Calculated properties

* cubic Rb₂PdF₆ (Fm3̄m), Ba dopant on a Rb site (BaRb): DFT-HSE06 (remark: further charges may be stable) (+/0) charge transition level above the VBM 3.39 eV, (+/0) charge transition level below the CBM 1.22 eV
* La3Ge6N11 (P4bm): DFT-r2SCAN crystal density 5.89 g/cm3, cohesive energy 5.09 eV/atom
* monoclinic NaSnF₅ (C2/c): DFT-r2SCAN hole effective mass mh* at 11° from the (100) normal 6.6 m0, hole eff. mass (b direction) 11 m0, hole effective mass at 11 degrees from the crystallographic c direction 35 m0
* rhombohedral Ba₂UVO₆ (R3̄m): r2SCAN+U electron effective mass mn* (density of states) 1.5 m0, conduction band effective density of states Nc at room temperature 4.6e+19 cm⁻³, separation between the lowest conduction band and the next one of the same spin 1.02 eV, separation between Ec↑ and Ec↓ 0.90 eV, hole effective mass mp* 2.1 m0, density of states effective mass of holes 2.7 m0
* trigonal TlPt₂Se₃ (P3̄m1), temperature: 900, bands: hse06, carriers: holes, doping: 19: phonons at Γ and the response to a field (r2SCAN+rVV10) static relative permittivity supplied to AMSET 23.1, ħω_po 12 meV
* tetragonal Y₂AuAl (P4/mmm): DFT-r2SCAN CIE 1976 lightness 77, CIELAB red-green coordinate a* -1, CIELAB b* 4, chroma in the CIE L*a*b* colour space 4
* Bi2O2Se (I4/mmm): DFT-r2SCAN high-frequency relative permittivity 11.0, refractive index n 3.31, optical birefringence 0.414, reflectivity below the band gap 0.287, electronic polarizability volume 17.1 Å³ per formula unit, highest longitudinal-optic (LO) polar mode frequency 513 1/cm; vs experiment: electronic permittivity 13.3 (single crystal, in the basal plane, infrared reflectivity fit)
* Ga5NP3As (R3m): DFT-PBEsol average volume per atom 18.8 Å^3/atom
* gamma-Au5Zn8 (I-43m): DFT-r2SCAN single-crystal elastic constant C11 186 GPa, single-crystal elastic constant C12 95.7 GPa, single-crystal elastic constant C44 48.0 GPa
* triclinic C₁₄H₁₇ClN₂O₃ (P1̄): r2SCAN+rVV10 E_form -0.21 eV/atom
* rhombohedral Cs₃CeEr₃Se₈ (R3̄m): r2SCAN+rVV10 effective mass of holes in the a–b plane 0.74 m0, mh* (∥ c) 12 m0
* monoclinic C₄H₆S₂ (P2₁/c): r2SCAN+D3(BJ)-ATM theoretical smallest direct gap 1.881 eV
* Mg2AgZn16 (R3m): DFT-r2SCAN mean Mg Bader volume 7.2 Å³, mean Ag Bader volume 20.0 Å³, mean Zn Bader volume 16.1 Å³
* Tm2SiO5 (P21/c), at 300 K: DFT-r2SCAN frequency at which the normalised accumulated lattice thermal conductivity reaches 50% 51 1/cm, frequency at which the normalised accumulated lattice thermal conductivity reaches 90% 152 1/cm
* monoclinic Ca₂CoNbO₆ (P2₁/m): r2SCAN+U Co 3d orbital occupancy per atom 6.8, centroid of the occupied Co 3d PDOS (E_VBM = 0) -4.62 eV, Nb 4d orbital occupancy per atom 2.6, centroid of the occupied Nb 4d PDOS (E_VBM = 0) -3.98 eV, O 2p orbital occupancy per atom 5.1, centroid of the occupied O 2p PDOS (E_VBM = 0) -2.32 eV
* orthorhombic V₁₃W₃ (Amm2): DFT-r2SCAN resistivity–mean free path product along the worst axis 4.83 ×10⁻¹⁶ Ω m²